Calculated properties

compound; symmetry; observed; method; remark; result
Cl4IK; I4/mcm; -; r2SCAN+rVV10; -; "electron mass (in the ab plane) 1.7 m_e; electron mass (along c) 0.60 m_e"
NiZn16Zr2; R3m; -; DFT-r2SCAN; -; "nearest neighbours (Zn–Zn) 2.47 Å; nearest neighbours (Ni–Zn) 2.55 Å; nearest neighbours (Zr–Ni) 2.87 Å; nearest neighbours (Zr–Zn) 3.01 Å"
CsI8MgMn2; R-3; -; r2SCAN+U+rVV10; -; "electrons per atom (filled shells, Cs 5p) 6.0; band centre from the Fermi level (filled shells, Cs 5p) -7.62 eV; electrons per atom (filled shells, Mn 3d) 5.3; band centre from the Fermi level (filled shells, Mn 3d) -3.77 eV; electrons per atom (filled shells, I 5p) 5.5; band centre from the Fermi level (filled shells, I 5p) -1.61 eV"
film of Cu3NbS4 (110) on AlP (110); -; -; r2SCAN+rVV10 with HSE06 band edges; -; "valence offset (film less substrate) -0.04 eV; conduction offset (film less substrate) 0.27 eV"
O4PaRbV; Imma; -; r2SCAN+U; -; net moment 0.00 μB/atom
B2Mn3Y; P6/mmm; -; DFT-r2SCAN; -; "absorption of a small sphere in water (400 to 700 nm) 16 μm²/μm³; absorption of a small sphere in water (700 to 1350 nm) 6.0 μm²/μm³"
GeHfSe; P4/nmm; volume 18.61 Å³/atom (diffraction); DFT-PBEsol; -; volume 18.3 Å³/atom
ordered Mg0.5Hg0.5S; P-4m2; -; DFT-r2SCAN; -; "electron mass (in the ab plane) 0.18 m_e; electron mass (along c) 0.22 m_e"
CuPt2Sr2; Immm; -; DFT-r2SCAN; -; "interband ε2 (0.5 eV) 20; interband ε2 (0.75 eV) 20; interband ε2 (1 eV) 26; interband ε2 (1.25 eV) 16; interband ε2 (1.5 eV) 16; interband ε2 (2 eV) 9.7"
Li4O6RhSn; C2; -; DFT-HSE06; -; theoretical band gap 1.83 eV
Lu2Ni2Al; Immm; -; DFT-r2SCAN; -; net moment 0.00 μB/atom
MgO4Ru; I4_1/a; -; DFT-PBEsol; doubtful; volume 10.5 Å³/atom